Computed values

Crystal & Space group & Theory & Remark & Result & expt. \\
\hline
tetragonal RbFeBr$_{3}$ & I4/mcm & r²SCAN & - & largest atomic magnetic moment 3.47 Bohr magnetons; magnetisation μ$_{0M}$ 0.00 T; energetic preference for ferromagnetism over the lowest-lying alternative ordering -94 meV per magnetic atom & RbFeBr3 (P63cm): ordered moment 2.7 μB (powder, for Fe, 1.7 K, collinear model, one-third of Fe moments zero, neutron diffraction) \\
tetragonal CaCrF$_{4}$ & I4/mcm & r²SCAN & the magnetic order is undecided & largest atomic magnetic moment 3.06 Bohr magnetons; magnetisation μ$_{0M}$ 0.60 T; energetic preference for ferromagnetism over the lowest-lying alternative ordering 0.0 meV per magnetic atom & - \\
Ba2FeMoO6 & I4/mmm & r2SCAN+U & - & largest atomic magnetic moment 3.46 Bohr magnetons; magnetisation μ$_{0M}$ 0.00 T; energetic preference for ferromagnetism over the lowest-lying alternative ordering -13 meV per magnetic atom & ordered moment 0.38 μB (tetragonal double perovskite, for Fe, 290 K, at room temperature, not the low-temperature moment, neutron diffraction); Ba2FeMoO6 (Fm-3m): saturation moment per atom 0.36 μB (powder, SQUID magnetometry) \\
tetragonal CsK2MnH6 & I4/mmm & r²SCAN & - & largest atomic magnetic moment 1.60 Bohr magnetons; magnetisation μ$_{0M}$ 0.00 T; energetic preference for ferromagnetism over the lowest-lying alternative ordering -6 meV per magnetic atom & - \\
monoclinic Eu$_{2}$GdO$_{2}$Cl$_{3}$ & C2/m & GGA-PBE & - & largest atomic magnetic moment 6.66 Bohr magnetons; magnetisation μ$_{0M}$ 0.44 T & - \\
cubic CoIr$_{3}$ & Pm$\bar{3}$m & r²SCAN & - & largest atomic magnetic moment 2.04 Bohr magnetons; magnetisation μ$_{0M}$ 0.00 T; magnitude of the spin polarisation of the Fermi-level density of states 0.0 %; energetic preference for ferromagnetism over the lowest-lying alternative ordering -56 meV per magnetic atom & - \\
tetragonal Sr$_{3}$MnBi$_{2}$O & P4/nmm & r²SCAN & - & largest atomic magnetic moment 4.43 Bohr magnetons; magnetisation μ$_{0M}$ 0.00 T; energetic preference for ferromagnetism over the lowest-lying alternative ordering -183 meV per magnetic atom & - \\
monoclinic VOBr$_{2}$ & C2 & r2SCAN+rVV10 & - & largest atomic magnetic moment 0.71 Bohr magnetons; magnetisation μ$_{0M}$ 0.00 T; energetic preference for ferromagnetism over the lowest-lying alternative ordering -4 meV per magnetic atom & - \\